Computed values

| Crystal | Space group | Case | Method | Remark | Result | experiment |
|---|---|---|---|---|---|---|
| CaPb(CN2)2 | R-3m | - | a fit to the RPA's screening (on r2SCAN's bands) | - | inverse range of the dielectric screening 1.27 Å⁻¹ | - |
| Bi4Te2S | R-3m | - | optB86b-vdW | - | density 8.21 g/cm^3; energy relative to the most stable decomposition products 11 meV/atom; DOS at the Fermi level 0.02 per eV per atom | density = 8.44 g/cm³ (joséite-B) |
| PbBr2 (plumbous bromide) | Fm-3m | - | HSEsol | - | calculated E_gap 3.48 eV | PbBr2 (Pnma): optical gap = 3.93 eV (8 K, two-photon excitation spectroscopy) |
| Sb2O3 (antimony sesquioxide) | Iba2 | - | HSE06 | - | calculated E_gap 3.08 eV | Sb2O3 (Fd-3m): optical gap = 4.0 eV (roughly, for indirect transitions, at an unstated temperature, by optical measurements) |
| RbBSe3(010) surface | P21/c | 18.4 Å thick | PBE | - | surface ionization energy 3.75 eV | - |
| CaBeO2 | I-42d | compare: mixture | RPBE | - | RPBE equilibrium volume 10.82 Å^3/atom; energy of formation E_f at the RPBE level -2.488 eV per atom | - |
| NaScS2 | R-3m | - | HSE06 | - | calculated Eg (direct) 3.69 eV; density 2.73 g/cm^3; energy relative to the most stable decomposition products -160 meV/atom | - |
| AlB2-type ZrB2 | P6/mmm | - | PBEsol | - | DOS near EF (about ±0.2 eV) 0.102 states/eV per atom; Hill shear modulus 243.0 GPa; Young's modulus (Voigt–Reuss–Hill average) 551.0 GPa; C11 586.3 GPa; C12 57.87 GPa; C13 129.3 GPa | shear modulus = 221 GPa, Young's modulus = 503 GPa (hexagonal), C11 = 567.8 GPa (single crystal, 300 K), C12 = 56.9 GPa (single crystal, 300 K), C13 = 121 GPa (hexagonal) |
| K3F7 | C2/m | - | r2SCAN+rVV10 | - | atomic volume 15.0 Å^3/atom | - |
| LaMn2P2 | I4/mmm | - | r2SCAN | - | E_f -1.05 eV per atom | - |
| PdZn | P4/mmm | on the lattice of NiZn | PBEsol | - | calculated E_gap 0.00 eV | - |
| Rb4Na2Zn2O5 | C2/m | - | an optimally tuned hybrid (PBE-based, with a spin-orbit correction) | - | calculated energy difference ΔEg between the smallest direct and fundamental band gaps using the optimally tuned (OT) hybrid 0.00 eV | - |
| Nb2Mo3 | R-3m | - | BLYP | - | atomic volume 17.3 Å^3/atom | - |
| bulk Janus 3R-MoSSe | - | two-dimensional (2D) nanosheet, 3-layer stack | PBE+D3(BJ) | - | cleaving energy 0.63 J/m2 | - |
| Al2GaN3 | Immm | - | PBE | - | directionally averaged hole effective mass (harmonic mean) 0.710 m0 | - |
| TiIn2 | I4/mmm | - | r2SCAN+SOC | - | atomic volume 21.1 Å^3/atom | - |
| Na3OsO4 | Cmmm | - | r2SCAN | - | net magnetization 0.12 μ_B/atom | - |
| ScMnBi2 | Pmma | - | r2SCAN | - | density 8.19 g/cm^3; energy relative to the most stable decomposition products 87 meV/atom; cohesive energy (E_coh) 3.32 eV per atom; DOS at the Fermi level 0.33 per eV per atom | - |
| zinc-blende aluminium arsenide | - | -1% [001] uniaxial strain | GFN1-xTB (tight binding) | - | total energy per atom referenced to zero strain 0.308 meV/atom; uniaxial stress σ (positive in tension) -0.449 GPa | - |
| ordered Sr0.5Ca1.5ZnN2 | Amm2 | - | optB88-vdW | - | me* 1.28 m0 | - |
| Ga2AlP2As | P3m1 | - | GFN1-xTB (tight binding) | without LO-TO splitting | highest phonon wavenumber at q = 0 (without LO–TO splitting) 398 cm⁻¹ | - |
| Ba5Zr5Ge2S19 | C2/m | - | r2SCAN+rVV10 | - | E_f -1.80 eV per atom | - |
| CsGaF4 | I41/a | - | r2SCAN | - | density 3.81 g/cm^3; cohesive energy (E_coh) 4.12 eV per atom | - |
| BiAl2SbO6 | R3 | - | r2SCAN+rVV10 | - | calculated Eg (direct) 3.73 eV | - |